AuScO2 [R-3m] by mBJ -> mean electron effective mass 0.69 m_e
CdSO4 [Cmcm] by r2SCAN -> volume 13.2 Å³/atom; vs lab value: CdSO4 (Pmn21): volume 12.12 Å³/atom (diffraction)
monoclinic PbLi2Rb2O4 [C2/m, No. 12] by r2SCAN -> volume 14.4 Å³/atom
NiTi4(PO4)6 [R-3] by r²SCAN+U -> field gradient Vzz (Ni) 0.168 ×10²¹ V/m², field gradient's asymmetry (Ni) 0.00, quadrupole coupling size (Ni) 0.658 MHz, highest NQR line (Ni) 0.329 MHz, field gradient Vzz (P) -1.82 ×10²¹ V/m², field gradient's asymmetry (P) 0.64